Calculated properties

crystal; space group; method; result; experiment
orthorhombic Cu3NiSr; Cmcm; r²SCAN; "quadrupole coupling size (Ni) 3.41 MHz; highest NQR line (Ni) 1.74 MHz"; -
tetragonal CuPt4Ca2Sb3; P-4m2; r²SCAN; "quadrupole coupling size (Cu) 7.25 MHz; highest NQR line (Cu) 3.62 MHz"; -
rhombohedral Gd2SrK7B15O30; R32; r²SCAN; "quadrupole coupling size (Gd) 275 MHz; highest NQR line (Gd) 137 MHz"; -
tetragonal ZnAuCaSi2; I-4m2; r²SCAN; "quadrupole coupling size (Zn) 9.88 MHz; highest NQR line (Zn) 2.96 MHz"; -
Ba2CrHfO6; I4/mmm; r2SCAN+U; "quadrupole coupling size (Cr) 28.9 MHz; highest NQR line (Cr) 14.5 MHz; field gradient Vzz (Hf) -8.64 ×10²¹ V/m²; field gradient's asymmetry (Hf) 0.00; quadrupole coupling size (Hf) 704 MHz; highest NQR line (Hf) 151 MHz"; -
SrPd7Bi2P2; C2/m; r²SCAN; "quadrupole coupling size (Bi) 131 MHz; highest NQR line (Bi) 21.8 MHz; field gradient Vzz (P) -2.69 ×10²¹ V/m²; field gradient's asymmetry (P) 0.36"; -
monoclinic Zn2O2F4; C2/m; r2SCAN+rVV10; "quadrupole coupling size (O) 8.84 MHz; highest NQR line (O) 2.65 MHz"; -
orthorhombic GaCdTlF6; Imma; r²SCAN; "quadrupole coupling size (Ga) 22.4 MHz; highest NQR line (Ga) 11.2 MHz"; -
monoclinic Rh2NiNb2; C2/m; r²SCAN; "quadrupole coupling size (Ni) 9.53 MHz; highest NQR line (Ni) 5.37 MHz; field gradient Vzz (Rh) 1.38 ×10²¹ V/m²; field gradient's asymmetry (Rh) 0.84"; -
orthorhombic Rh5Zr2Hf; Pbam; r²SCAN; "quadrupole coupling size (Zr) 4.93 MHz; highest NQR line (Zr) 1.37 MHz"; -
trirutile Ta2CoO6; -; r2SCAN+U; "quadrupole coupling size (Ta) 616 MHz; highest NQR line (Ta) 126 MHz"; -
La2GeSb; Cmcm; r2SCAN+rVV10; "quadrupole coupling size (Sb) 5.90 MHz; highest NQR line (Sb) 1.76 MHz"; -
hexagonal AlAuSr; P63/mmc; r²SCAN; "quadrupole coupling size (Al) 12.9 MHz; highest NQR line (Al) 3.88 MHz"; -
MgSO4; Pmn21; r²SCAN; "quadrupole coupling size (S) 4.40 MHz; highest NQR line (S) 2.20 MHz"; MgSO4 (Cmcm): quadrupole coupling = 2.14 MHz (for S, for ³³S, by solid-state NMR)
tetragonal Sr4Ba2As3F2; I4/mmm; r2SCAN+rVV10; "quadrupole coupling size (Sr) 26.6 MHz; highest NQR line (Sr) 4.43 MHz; field gradient Vzz (F) -1.87 ×10²¹ V/m²; field gradient's asymmetry (F) 0.00"; -
trigonal MnBiLiF6; P-31c; r2SCAN+U; "quadrupole coupling size (Bi) 44.4 MHz; highest NQR line (Bi) 7.40 MHz; field gradient Vzz (Mn) 1.15 ×10²¹ V/m²; field gradient's asymmetry (Mn) 0.00; quadrupole coupling size (Mn) 9.18 MHz; highest NQR line (Mn) 2.75 MHz"; -
trigonal Pd2MgLaP2; P-3m1; r²SCAN; "quadrupole coupling size (Mg) 1.21 MHz; highest NQR line (Mg) 0.364 MHz; field gradient Vzz (P) -1.45 ×10²¹ V/m²; field gradient's asymmetry (P) 0.00"; -
monoclinic CrGeTe6; C2/m; r2SCAN+rVV10; "quadrupole coupling size (Ge) 52.5 MHz; highest NQR line (Ge) 8.74 MHz"; -
orthorhombic Ga2ScCa; Amm2; r²SCAN; "quadrupole coupling size (Sc) 5.32 MHz; highest NQR line (Sc) 1.10 MHz"; -
rhombohedral NbHf3Se8; R-3m; r2SCAN+rVV10; "quadrupole coupling size (Nb) 27.3 MHz; highest NQR line (Nb) 4.54 MHz"; -
monoclinic ordered K1.5Li0.5HfS3; C2/m; r²SCAN; "quadrupole coupling size (Hf) 118 MHz; highest NQR line (Hf) 25.2 MHz"; -
triclinic C15H13N3O5SZn; P-1; r2SCAN+rVV10; "quadrupole coupling size (S) 5.29 MHz; highest NQR line (S) 3.00 MHz"; -
tetragonal HfKCs2OF5; I4mm; r²SCAN; "quadrupole coupling size (K) 1.86 MHz; highest NQR line (K) 0.930 MHz; field gradient Vzz (Hf) -24.6 ×10²¹ V/m²; field gradient's asymmetry (Hf) 0.00; quadrupole coupling size (Hf) 2001 MHz; highest NQR line (Hf) 429 MHz"; -
orthorhombic InHg2CuS4; Pmn21; r²SCAN; "quadrupole coupling size (In) 37.4 MHz; highest NQR line (In) 6.17 MHz"; -
triclinic C15H19NO3S; P-1; r2SCAN+rVV10; "quadrupole coupling size (S) 44.2 MHz; highest NQR line (S) 23.5 MHz"; -
monoclinic Ti2Ca2O5Se2; C2/m; r²SCAN; "quadrupole coupling size (Ti) 21.9 MHz; highest NQR line (Ti) 4.69 MHz; field gradient Vzz (Se) 62.9 ×10²¹ V/m²; field gradient's asymmetry (Se) 0.05"; -
ScZr2Ag6; R-3m; r²SCAN; "quadrupole coupling size (Zr) 22.4 MHz; highest NQR line (Zr) 6.73 MHz; field gradient Vzz (Ag) 7.82 ×10²¹ V/m²; field gradient's asymmetry (Ag) 0.31"; -
tetragonal CuCo2La5; I4/mcm; r²SCAN; "quadrupole coupling size (Cu) 7.13 MHz; highest NQR line (Cu) 3.66 MHz"; -
hexagonal Bi2InZr6; P-62m; r²SCAN; "quadrupole coupling size (Bi) 121 MHz; highest NQR line (Bi) 20.2 MHz"; -
monoclinic Pb4O2SBr2; C2/m; r2SCAN+rVV10; "quadrupole coupling size (S) 10.3 MHz; highest NQR line (S) 5.18 MHz; field gradient Vzz (Br) 3.42 ×10²¹ V/m²; field gradient's asymmetry (Br) 0.39; quadrupole coupling size (Br) 25.5 MHz; highest NQR line (Br) 13.1 MHz"; -
hexagonal ordered Ba0.5Sr0.5Sb; P-62m; r2SCAN+rVV10; "quadrupole coupling size (Sr) 11.7 MHz; highest NQR line (Sr) 1.95 MHz"; -
tetragonal CuMnTi2; P4/mmm; r²SCAN; "quadrupole coupling size (Mn) 20.4 MHz; highest NQR line (Mn) 6.11 MHz; field gradient Vzz (Cu) -2.05 ×10²¹ V/m²; field gradient's asymmetry (Cu) 0.00; quadrupole coupling size (Cu) 10.9 MHz; highest NQR line (Cu) 5.45 MHz"; -